Simulation summary

* orthorhombic CrAg2 [Cmcm]: DFT (r2SCAN) (remark: not the ground state) magnetic moment per atom 1.47 μB per atom
* monoclinic CaIr3P2 [C2/m]: DFT (r2SCAN) calculated band-gap energy 0.00 eV
* orthorhombic antimony selenide [Pnma], (100) biaxial strain, ε = -1%: r²SCAN+D3(BJ) volume per atom 27.4 Å³ per atom; vs lab value: unstrained Sb2Se3 (Pnma): volume 26.92 Å³/atom (diffraction)
* hexagonal Mg2Pd3Sn3 [P6_3/mcm]: DFT (r2SCAN) imaginary part of the dielectric constant due to interband transitions at 3 eV 9.7, imaginary part of the dielectric constant due to interband transitions at 5 eV 5.6
* tetragonal AgCuHgGeS4 [I-4], Sb_Ge, defect formation energy minimized over growth conditions: r²SCAN with HSE06 band edges (remark: further charges may be stable) formation energy at the VBM for charge state +1 0.27 eV
* orthorhombic MgPd2As [Pnma]: DFT (r2SCAN) As quadrupolar coupling magnitude 59.1 MHz, frequency of the uppermost As NQR line 33.9 MHz
* hexagonal La3IrIn5 [P-62m]: DFT (r2SCAN) d_NN(Ir–In) 2.96 angstrom, d_NN(La–Ir) 2.96 angstrom, nearest-neighbour In–In distance 3.02 angstrom
* monoclinic Ba3IrAu [P2_1/m]: DFT (r2SCAN) 11 component of the elastic stiffness tensor in Voigt notation 36.4 GPa, 12 component of the elastic stiffness tensor in Voigt notation 19.5 GPa, 13 component of the elastic stiffness tensor in Voigt notation 18.4 GPa, 22 component of the elastic stiffness tensor in Voigt notation 61.0 GPa, 23 component of the elastic stiffness tensor in Voigt notation 22.1 GPa, 33 component of the elastic stiffness tensor in Voigt notation 23.2 GPa
* cubic La3YO6 [Ia-3], O_i migration, ion charge: -2, path: the easiest: HSE06 on a learned potential's paths E_mig 1.00 eV
* Hf3TiCu2 [P4mm]: DFT (r2SCAN) volume-normalised absorption cross-section of a small spherical particle in water over 400–700 nm 13 μm²/μm³, volume-normalised absorption cross-section of a small spherical particle in water over 700–1350 nm 4.8 μm²/μm³
* trigonal CsAg3SeS [P3m1]: r²SCAN+rVV10 average electron effective mass 0.57 m_0
* SrZrO3 [R-3]: MACE-MPA-0 (machine-learned potential) volume per atom 15.5 Å³ per atom; vs lab value: SrZrO3 (Pnma): volume 13.79 Å³/atom (diffraction)
* tetragonal Co6Ga2N [I4/mmm]: DFT (r2SCAN) modulus of rigidity (G) 75 GPa, modulus of elasticity 200 GPa
* antifluorite magnesium germanide: r²SCAN+SOC (remark: The undoped crystal's own electrons and holes change the coefficient by 10 μV/K or more up to 10¹⁹ per cm³ at 600 K and up to 10²⁰ at 900 K, and the second set's often at heavier doping and lower temperature too. Those values, of which some even have their sign reversed, hang on the gap, and on giving electrons and holes the same relaxation time. r2SCAN usually makes a gap too narrow. HSE06 gives these bands a gap of 0.44 eV) Seebeck coefficient S of the undoped material at room temperature -166 μV K⁻¹, Seebeck coefficient S of the undoped material at 600 K -71 μV K⁻¹, Seebeck coefficient S of the undoped material at 900 K -42 μV K⁻¹
* monoclinic Rh3Sb2Te2 [P2_1/c]: DFT (r2SCAN) calculated band-gap energy 0.00 eV
* amorphous Sn51Zn49 oxide: r²SCAN+rVV10 (remark: a learned potential made the glass; this method failed its lab check; its conductivities tend to be low) κ_AF(300 K) 0.815 W/(m K), thermal diffusivity a (T = 300 K) 0.315 mm²/s
* Cu(111) on ZnO(11−20) (wurtzite structure): r²SCAN+rVV10 (remark: this method failed a lab check: a work of adhesion's change between two substrates) separation work 1.43 J/m2, work of adhesion W_ad (at most 2γ_metal) 1.43 J/m2, equilibrium contact angle 103 deg
* Li2SiF6 [P321]: DFT (r2SCAN) calculated band-gap energy 9.58 eV
* Co2Ni5Pt2 [C2/m]: DFT (r2SCAN) free-carrier plasma frequency 5.37 eV, Fermi-surface rms average of v_F 3.69 ×10⁵ m/s, ρ_0 × λ 8.82 ×10⁻¹⁶ Ω m², minimum unscreened plasma frequency 5.16 eV, maximum plasma energy ħω_p 5.74 eV, ρ × λ (best axis) 7.69 ×10⁻¹⁶ Ω m²
* monoclinic gallium antimonate [P2_1/c]: DFT (r2SCAN) ΔE_hull 0.0 meV/atom, cohesive energy per atom 4.59 eV atom⁻¹, theoretical density 6.54 g/cc, formation enthalpy with spin-orbit coupling -1.788 eV atom⁻¹; vs lab value: GaSbO4 (tetragonal, P42/mnm): density 6.57 g/cm³
* orthorhombic Zr3TiFe2As3 [Amm2]: hybrid DFT (HSE06) formation energy per atom -0.92 eV atom⁻¹
* MgZnSi2As4 [Ama2]: DFT-PBEsol incompressibility 63 GPa
* monoclinic BaSr3N2H2 [Cm]: DFT (r2SCAN) density of states effective mass for electrons 2.4 m_0, conduction band effective density of states N_c at room temperature 9.1e+19 per cm³, splitting between the lowest and second-lowest conduction bands 0.36 eV, effective mass of holes 8.2 m_0, m_dh* 11 m_0, effective valence band density of states (300 K) 8.8e+20 per cm³
* beta-Ta2H [C222]: DFT (r2SCAN) incompressibility 214 GPa
* monoclinic CsYSiS4 [P2_1]: r²SCAN+rVV10 Cs 5p electron count per atom (filled states) 6.0, DOS-weighted average of E − E_VBM over occupied Cs 5p states -7.31 eV, Y 4d electron count per atom (filled states) 1.7, Si 3p electron count per atom (filled states) 2.2, S 3p electron count per atom (filled states) 4.8, DOS-weighted average of E − E_VBM over occupied S 3p states -1.76 eV
* cobalt triphosphide skutterudite, conduction-band electrons: HSE06+SOC Seebeck coefficient at room temperature and a carrier concentration of 1e+18 cm⁻³ -378 μV K⁻¹, Seebeck coefficient at room temperature and a carrier concentration of 1e+19 cm⁻³ -268 μV K⁻¹, Seebeck coefficient at room temperature and a carrier concentration of 1e+20 cm⁻³ -118 μV K⁻¹, Seebeck coefficient at room temperature and a carrier concentration of 1e+21 cm⁻³ -72 μV K⁻¹
* Cs2Sr2(CO3)3 [I213]: DFT (r2SCAN) (remark: without LO-TO splitting) maximum zone-center phonon frequency (no LO-TO splitting) 1486 cm-1
* Sc3Si5/Si(111) interface, with segregated Al: DFT (r2SCAN) areal energy density of the interface 0.60 J/m2
* trigonal Y2Rh3In [P-3m1]: DFT (r2SCAN) (remark: metallic, and in good metals electrons carry most of the heat) bulk-to-shear modulus ratio 2.82, speed of sound (longitudinal) 4.64 km/s, transverse speed of sound 2.28 km/s, Debye velocity 2.56 km/s, Debye temperature (Θ_D) 287 K, theoretical minimum κ_L 0.73 W/(m K)
* Cs2AgCl5 [I4mm]: r²SCAN+rVV10 ΔE_hull 59 meV/atom, cohesive energy per atom 2.86 eV atom⁻¹, theoretical density 3.56 g/cc
* cubic Hf3N4 [I-43d], electrons: r²SCAN+SOC Seebeck coefficient at room temperature and a carrier concentration of 1e+18 cm⁻³ -439 μV K⁻¹, Seebeck coefficient at room temperature and a carrier concentration of 1e+19 cm⁻³ -245 μV K⁻¹, Seebeck coefficient at room temperature and a carrier concentration of 1e+20 cm⁻³ -86 μV K⁻¹, Seebeck coefficient at room temperature and a carrier concentration of 1e+21 cm⁻³ -22 μV K⁻¹
* MnNi5Fe2 [I4/mmm]: BEEF-vdW magnetic moment per atom 1.44 μB per atom